r2SCAN meta-GGA run on Sr3Ag2Fe2O5Se2 (I4/mmm), at 300 K finished: phonon frequency below which 50% of the heat is carried = 140 cm^-1, phonon frequency below which 90% of the heat is carried = 377 cm^-1
r2SCAN+U run on FrNiAsO4 (R-3) finished: E(VB) − E(VB−1) in the spin channel of the valence-band maximum = 0.00 eV
r2SCAN meta-GGA run on Ba6IrCu (R-3) finished: bulk elastic modulus = 12 GPa
r2SCAN meta-GGA run on Li4AgAl (Immm) finished: d_NN(Li–Li) = 2.62 Å, nearest-neighbour bond length d(Ag–Al) = 2.65 Å
r2SCAN meta-GGA run on BaMg2Sn2 (I4/mmm) finished: magnitude of the Mg quadrupole coupling constant = 1.46 MHz, maximum magnesium nuclear quadrupole resonance (NQR) frequency = 0.439 MHz, principal EFG component V_zz at the Sn site = 18.2 ×10²¹ V/m², Sn-site field-gradient asymmetry parameter = 0.00
DFT-LDA run on MgZn2O3 (P-3m1) finished: computed band gap = 1.9 eV; vs experimental value: MgZn2O3 (alloy, P63mc): band gap 3.99 eV (film, optical transmission)
r2SCAN meta-GGA run on Mg3Pt2Zn4 (P-3m1) finished: C_abs/V of a small sphere in water (400–700 nm) = 26 μm²/μm³, C_abs/V of a small sphere in water (700–1350 nm) = 2.0 μm²/μm³
r2SCAN+rVV10 run on I4/mcm Ta5Si3(211) on I4/mmm La2BiO2(101) finished: separation work = 2.00 J m⁻², shortest film–substrate distance = 2.02 Å, contact potential difference Φ(Ta5Si3) − Φ(La2BiO2) = 1.22 eV